Computed values

Formula  Symmetry  System  Functional  Remark  Result  experiment
orthorhombic BN  Fmm2, #42  biaxial ε∥ = -1%, (010) plane  LDA  -  energy relative to the unstrained cell 6.317 meV/atom; mean in-plane stress, positive in tension -11.80 GPa  -
AlB2-type ZrB2  P6/mmm  -  PBEsol  -  bulk modulus 251 GPa  bulk modulus 218 GPa
Mo2ReB2  P4/mbm  -  r²SCAN  -  volume 11.2 Å³ per atom  -
NiSnAs  Pmn21  -  r²SCAN  -  density 7.64 g/cm³; energy above competing phases 30 meV/atom; cohesive energy 3.79 eV/atom; states at Fermi level 0.28 per eV per atom  -
rhombohedral NaHF2  R-3m, #166  -  PBE  -  bulk modulus 31 GPa  -
tetragonal PtPdGe  I-4m2, #119  -  WC  -  density of states within about 0.2 eV of the Fermi level 0.276 states/eV per atom; mean Fermi velocity 9.777 10⁵ m/s  -
SrB4O7  Pmn21  -  r²SCAN  -  magnetic moment 0.00 μB per atom  -
monoclinic PdMnKBr5  P2_1/m, #11  -  r2SCAN+U+rVV10  -  volume 29.5 Å³ per atom  -
triclinic NH2S3Cl4  P1, #1  -  r2SCAN+D4  -  density 1.90 g/cm³  -
orthorhombic AlNiLi2O4  Imma, #74  -  r2SCAN+U  -  largest atomic moment 1.41 μB; magnetisation 0.28 T; size of the spin polarisation at Fermi level 23 %; lead of parallel spins over the best other order 56.7 meV per magnetic atom  -
body-centered cubic Mo  -  sheared by +1.5% between the [001] and [110] axes  PET-OMat-S (machine-learned potential)  -  energy relative to the unstrained cell 1.023 meV/atom; shear stress 1.387 GPa  -
RbY3S4  R-3m  -  phonons alone in r2SCAN, at 300 K  -  mean free path of electrons at 300 K in r2SCAN 3.3 nm  -
triclinic Re2TeSe3  P-1, #2  -  HSE06  -  calculated band gap 1.47 eV  -
orthorhombic CrF2  Immm, #71  start: HSE06  DFT (HSE06)  -  band gap of the HSE06 run from which G0W0 starts 4.30 eV  -
SiBrF3  Aem2  -  rev-vdW-DF2  -  density 2.55 g/cm³; energy above competing phases 20 meV/atom  -
RbK2As7  P-1  -  a fit to the RPA's screening (on r2SCAN's bands)  -  inverse range of the screening 1.11 Å⁻¹  -
HfTa3C4  Pm-3m  -  r²SCAN  -  density 14.02 g/cm³; energy above competing phases 10 meV/atom; cohesive energy 8.39 eV/atom; states at Fermi level 0.27 per eV per atom  -
ThRu2  Fd-3m  -  r2SCAN+rVV10  -  formation energy -0.30 eV per atom  formation enthalpy -86.5 kJ/mol, or -0.299 eV per atom (by direct synthesis calorimetry)
Pd3Sb  I4/mmm  -  r²SCAN  -  volume 16.4 Å³ per atom  -
orthorhombic SiTi3N2  Amm2, #38  -  r²SCAN  -  lowest optical phonon at the zone centre (negative if imaginary) 121.5 cm⁻¹  -
orthorhombic SnNiTm  Pnma, #62  -  r²SCAN  4f moments left out  magnetic moment 0.00 μB per atom  -
rocksalt ScAs  -  -  PBEsol  -  density 5.027 g/cm³; mean distance to the nearest neighbour 2.705 Å; lattice constant a 5.411 Å; mean distance from the As site to its 6 nearest neighbours 2.705 Å  a = 5.487 Å (NaCl type)
LiIrGa2  Fm-3m  at 3 GPa  PBEsol  without LO-TO splitting  highest zone-center phonon 395 cm⁻¹  -
orthorhombic Au3Mn4Li2  Amm2, #38  -  r²SCAN  -  density 9.76 g/cm³; cohesive energy 3.26 eV/atom; states at Fermi level 0.277 per eV per atom  -